formula	space group	functional	result	measured
Cs₂SiSeS₂	C2/m, monoclinic	r2SCAN+rVV10 shifted to the HSE06 gap	long-wavelength limit of the optical refractive index n_∞ 1.95; electronic contribution to the dielectric constant 3.78; 589 nm refractive index 2.00; birefringence in the long-wavelength limit 0.119; Δn(589 nm) 0.144; Abbe value 22	-
C₁₁H₈AgN₃O₃S	P1̄, triclinic	r2SCAN+rVV10 shifted to the HSE06 gap	long-wavelength limit of the optical refractive index n_∞ 1.81; electronic contribution to the dielectric constant 3.28; 589 nm refractive index 1.86; birefringence in the long-wavelength limit 0.352; Δn(589 nm) 0.389; Abbe value 26	-
C₁₄H₁₄ClNO₄	P1̄, triclinic	r2SCAN+rVV10 shifted to the HSE06 gap	long-wavelength limit of the optical refractive index n_∞ 1.83; electronic contribution to the dielectric constant 3.34; 589 nm refractive index 1.93; birefringence in the long-wavelength limit 0.514; Δn(589 nm) 0.672; threshold energy for direct absorption of 1 per micrometer 2.73 eV	-
sodium nickel carbonophosphate	P2₁/m, monoclinic	r2SCAN+U shifted to the HSE06 gap	long-wavelength limit of the optical refractive index n_∞ 1.59; electronic contribution to the dielectric constant 2.53; 589 nm refractive index 1.61; birefringence in the long-wavelength limit 0.077; Δn(589 nm) 0.080; Abbe value 59	-
perovskite KZnF3	Pm-3m	r2SCAN shifted to the HSE06 gap	long-wavelength limit of the optical refractive index n_∞ 1.48; electronic contribution to the dielectric constant 2.19; 589 nm refractive index 1.49; Abbe value 92; threshold energy for direct absorption of 1 per micrometer 8.07 eV; theoretical E_onset − E_g 1.71 eV	refractive index 1.53 (at 589 nm), electronic permittivity 2.17 (single crystal, infrared reflectivity at room temperature)
NH₄PH₂Se₂	Cmme, orthorhombic	r2SCAN+rVV10 shifted to the HSE06 gap	long-wavelength limit of the optical refractive index n_∞ 2.09; electronic contribution to the dielectric constant 4.39; 589 nm refractive index 2.23; birefringence in the long-wavelength limit 0.637; Δn(589 nm) 0.836; threshold energy for direct absorption of 1 per micrometer 2.92 eV	-
KNa3(SeO3)2	P-3	r2SCAN shifted to the HSE06 gap	long-wavelength limit of the optical refractive index n_∞ 1.66; electronic contribution to the dielectric constant 2.74; 589 nm refractive index 1.68; birefringence in the long-wavelength limit 0.117; Δn(589 nm) 0.126; Abbe value 39	-
Pb2MgWO6	Fm-3m	r2SCAN shifted to the HSE06 gap + SOC	long-wavelength limit of the optical refractive index n_∞ 2.49; electronic contribution to the dielectric constant 6.22; 589 nm refractive index 2.62; Abbe value 15; threshold energy for direct absorption of 1 per micrometer 3.62 eV; theoretical E_onset − E_g 0.18 eV	-
Nb₂Se₉	C2/c, monoclinic	r2SCAN+rVV10 shifted to the HSE06 gap	long-wavelength limit of the optical refractive index n_∞ 3.04; electronic contribution to the dielectric constant 9.26; 589 nm refractive index 3.73; birefringence in the long-wavelength limit 0.521; Δn(589 nm) 1.544; threshold energy for direct absorption of 1 per micrometer 1.48 eV	-
strontium hafnate	R3̄, rhombohedral	r2SCAN shifted to the HSE06 gap	long-wavelength limit of the optical refractive index n_∞ 1.88; electronic contribution to the dielectric constant 3.55; 589 nm refractive index 1.91; birefringence in the long-wavelength limit 0.037; Δn(589 nm) 0.039; Abbe value 48	-
KSrBe₂B₂O₆F	P6₃/m, hexagonal	r2SCAN shifted to the HSE06 gap	long-wavelength limit of the optical refractive index n_∞ 1.58; electronic contribution to the dielectric constant 2.49; 589 nm refractive index 1.59; birefringence in the long-wavelength limit 0.039; Δn(589 nm) 0.040; Abbe value 81	-
K₂SnF₆·H₂O	Fddd, orthorhombic	r2SCAN shifted to the HSE06 gap	long-wavelength limit of the optical refractive index n_∞ 1.39; electronic contribution to the dielectric constant 1.94; 589 nm refractive index 1.40; birefringence in the long-wavelength limit 0.014; Δn(589 nm) 0.014; Abbe value 91	-
FrVS₂O₈	P3̄, trigonal	r2SCAN+U shifted to the HSE06 gap	long-wavelength limit of the optical refractive index n_∞ 1.65; electronic contribution to the dielectric constant 2.72; 589 nm refractive index 1.67; birefringence in the long-wavelength limit 0.008; Δn(589 nm) 0.011; Abbe value 41	-
CsScGeCl6	P312	r2SCAN+rVV10 shifted to the HSE06 gap	long-wavelength limit of the optical refractive index n_∞ 1.79; electronic contribution to the dielectric constant 3.20; 589 nm refractive index 1.84; birefringence in the long-wavelength limit 0.058; Δn(589 nm) 0.075; Abbe value 21	-
CH₁₀AlFN₂O₆P₂	Cmcm, orthorhombic	r2SCAN+rVV10 shifted to the HSE06 gap	long-wavelength limit of the optical refractive index n_∞ 1.54; electronic contribution to the dielectric constant 2.36; 589 nm refractive index 1.55; birefringence in the long-wavelength limit 0.027; Δn(589 nm) 0.029; Abbe value 78	-
Rb2Zn3PtF12	R-3m	r2SCAN shifted to the HSE06 gap	long-wavelength limit of the optical refractive index n_∞ 1.52; electronic contribution to the dielectric constant 2.30; 589 nm refractive index 1.53; birefringence in the long-wavelength limit 0.002; Δn(589 nm) 0.001; Abbe value 44	-